Simulation summary

At the r2SCAN level, PtZnF₆ in R-3 shows an electron Fröhlich coupling constant of 4.39, a polaronic binding energy of a conduction electron of 225 meV, a conduction-band polaron mass of 9.2 mₑ, a Fröhlich coupling constant α for holes of 4.97, a hole polaron binding energy of 257 meV and a mean energy of the longitudinal polar phonons of 48 meV.
At the r2SCAN level, a (001) slab of Bi₂Rh₂La in P2₁/m (terminated by a half layer of La over Bi) shows a work function of 2.53 eV.
According to r2SCAN, In₅NiLa in P4/mmm has a ⟨V_Bader⟩(La) of 22.9 Å³, a ⟨V_Bader⟩(Ni) of 16.6 Å³ and a ⟨V_Bader⟩(In) of 25.3 Å³.
According to r2SCAN, SrSnP₂O₈ in C2/m has a valence-band separation E_v1 − E_v2 of 0.18 eV.
At the r²SCAN+U level, V2O3F2 in P-1 shows an incompressibility of 77 GPa.
At the r²SCAN+rVV10 level, AgBa₇Sb₂O₂ in I4/mmm shows a C11 of 66.0 GPa, a C12 of 26.6 GPa, a C13 of 23.7 GPa, a C33 of 54.1 GPa, a C44 of 18.5 GPa and a C66 of 21.8 GPa.
According to r²SCAN with HSE06 band edges, As on the P site in Au₂BaP₄ in Fddd (in the growth regime where the defect forms most readily) has a formation energy at the VBM for charge state 0 of 0.09 eV.
At the r2SCAN level, ordered Sr₀.₅Ca₀.₅Zn₂ in Imm2 shows a mean Bader effective charge Q_B of Sr of 1.29 e, a mean Bader effective charge Q_B of Ca of 1.35 e and a mean Bader effective charge Q_B of Zn of -0.66 e.
At the r²SCAN+rVV10 level, a film of tetragonal HfO₂(101) on zircon-type NbBO₄(100) shows a work of interfacial separation of 1.74 J/m2, a shortest nearest-neighbour distance across the interface of 1.85 Å and a dipole potential step across the interface of -0.950 eV.
At the HSE06 level, the (100) surface of K2Ni(H2P2O7)2·2H2O in P-1 (ending in H (out of HO) over O (out of HO) and K, from the bulk band edges) shows a conduction band minimum below the vacuum level of 1.06 eV.
At the LDA level, ZnIrCa₂C in P4/mmm (under 10 GPa) shows a D(E) averaged from about 0.2 eV below to about 0.2 eV above E_F of 0.442 states/eV per atom.
At the MACE-MPA-0 (machine-learned potential) level, Nb₁₁Ti in Immm shows a heat of formation of 0.00 eV atom⁻¹.
At the r2SCAN level, Gd3RhAl3Ge2 in P-62m shows a magnetic moment of 2.41 μB per atom.
In experiments on Ti2O3 (R-3c), the formation enthalpy is -1520.9 kJ/mol (β, 298 K). At the r²SCAN+rVV10 level, corundum-type Ti₂O₃ shows a heat of formation of -3.22 eV atom⁻¹.
At the r²SCAN+rVV10 with HSE06 band edges level, a hexagonal Ru(10-10)/tetragonal SrHBr(001) Schottky contact (remark: this method failed a lab check: a barrier's change between two metals on one substrate) shows an E_c − E_F at the interface of 1.82 eV and an E_F − E_v at the interface of 2.95 eV.
At the r2SCAN level, Ta₃LaO₉ in C2/m shows a frequency-pressure slope of the highest phonon mode of 6.8 cm-1/GPa, a −d ln ω_max/d ln V of 1.54, a smallest Gruneisen parameter of phonon modes at 50 cm-1 and above of -5.6 and a modulus of volume elasticity of 221 GPa.
According to r2SCAN, Ir₄Cu₃O₁₂ in Im-3 has a ⟨μ_spin(Cu)⟩ including induced moments of 0.73 Bohr magnetons and a ⟨μ_spin(Ir)⟩ including induced moments of 1.27 Bohr magnetons.
At the r2SCAN level, Sn₄Ag₂La₃ in C2/m shows an abs. cross section per particle volume (small sphere in water, 400–700 nm) of 15 μm²/μm³ and an abs. cross section per particle volume (small sphere in water, 700–1350 nm) of 4.9 μm²/μm³.
According to r²SCAN+rVV10, CaMg3ZnO5 in R3m has a theoretical density of 4.23 g/cm3, a formation energy ΔE_cp relative to the most competing phases of 73 meV/atom and a cohesive energy E_c of 5.09 eV atom⁻¹.
According to PET-OMat-S (machine-learned potential), MgTiPt2 in P4/mmm has a heat of formation of -0.89 eV atom⁻¹.
At the r2SCAN level, NbV2W in Fm-3m shows a per-atom electron population of the occupied Nb(4d) states of 4.4, a band center ε_4d − E_F of occupied Nb states of -1.94 eV, a per-atom electron population of the occupied V(3d) states of 3.9, a band center ε_3d − E_F of occupied V states of -1.39 eV, a per-atom electron population of the occupied W(5d) states of 5.0 and a band center ε_5d − E_F of occupied W states of -2.03 eV.
According to r2SCAN, K2Zn3O4 in C2/c (remark: without LO-TO splitting) has a top zone-centre optical mode of 640 cm-1.
At the HSE06 level, TiPtPb in F-43m shows a heat of formation of -0.66 eV atom⁻¹.
According to r²SCAN shifted to the HSE06 gap, LaYPdSe3 in P21/m has a refractive index in the long-wavelength limit of 3.09, a high-frequency dielectric constant of 9.57, a refractive index n (λ = 589 nm) of 3.44, a birefringence Δn at long wavelengths of 0.051, a birefringence Δn at 589 nm of 0.487 and a direct optical absorption onset E_onset at 1 μm⁻¹ of 0.88 eV.
According to PBEsol, the (10-3) surface of V8ReGe in P2/m has a work function of 4.71 eV.
According to GFN1-xTB (tight binding), In₃BP₄ in Amm2 (remark: without LO-TO splitting) has a top zone-centre optical mode of 512 cm-1.
According to r²SCAN+rVV10, amorphous Ge37S50Se13 (remark: a learned potential made the glass; this method failed its lab check; its conductivities tend to be low) has a thermal conductivity at 100 K from Allen-Feldman theory of 0.173 W m-1 K-1, a thermal conductivity at 150 K from Allen-Feldman theory of 0.193 W m-1 K-1, a thermal conductivity at 200 K from Allen-Feldman theory of 0.204 W m-1 K-1, a thermal conductivity at 250 K from Allen-Feldman theory of 0.210 W m-1 K-1, a thermal conductivity at 400 K from Allen-Feldman theory of 0.218 W m-1 K-1 and a thermal conductivity at 500 K from Allen-Feldman theory of 0.220 W m-1 K-1.
At the r2SCAN level, Zr₇Ba₂O₁₆ in R-3 shows an average linear TEC at T = 100 K of 3.3 ×10⁻⁶ K⁻¹, an average linear TEC at T = 200 K of 6.1 ×10⁻⁶ K⁻¹, an average linear TEC at T = 300 K of 7.5 ×10⁻⁶ K⁻¹, an average linear TEC at T = 400 K of 8.1 ×10⁻⁶ K⁻¹, an average linear TEC at T = 500 K of 8.5 ×10⁻⁶ K⁻¹ and an average linear TEC at T = 700 K of 8.8 ×10⁻⁶ K⁻¹.
According to PET-MAD-S 1.6 (machine-learned potential), ordered InP₀.₄Sb₀.₆ in Imm2 has a volume per atom of 30.9 Å3/atom.
At the r²SCAN+rVV10 with HSE06 band edges level, antisite As on the In sublattice in ordered InAs₀.₅P₀.₅ in P-4m2 (in the growth regime where the defect forms most readily) (remark: further charges may be stable) shows a formation energy at the VBM for charge state +2 of 0.54 eV, a formation energy at the VBM for charge state +1 of 0.86 eV and a formation energy at the VBM for charge state 0 of 1.53 eV.
At the r2SCAN level, a neutral missing Se atom in Sc₂MnSe₄ in Fd-3m (Se-rich growth conditions) shows a ΔE_f of 3.88 eV.
Experiment gives BeS (F-43m) a bulk modulus of 105 GPa. At the r²SCAN+rVV10 level, zincblende BeS shows an incompressibility of 99 GPa.